Measured properties

Experiment gives K3Ta2Ag3S8 (C2/c, 64 atoms per cell, diffraction) a cell volume V of 1624 Å³.